First-principles data

Task: estimate the r2SCAN result for MgTiO3 (I4/mcm).
Answer: volume 10.4 Å³ per atom
When MgTiO3 (R-3) is measured, the volume is 10.25 Å³/atom (diffraction).

Q: What does r²SCAN+rVV10 give for Ba2GaBiP (P21/m)?
A: The volume is 34.6 Å³ per atom.

Task: estimate the SCAN+rVV10 result for Y6Al2O (Fm-3m).
Answer: volume 24.1 Å³ per atom

Q: What does r2SCAN give for Sr2PdAu4Sn3 (P-4m2)?
A: The volume is 24.0 Å³ per atom.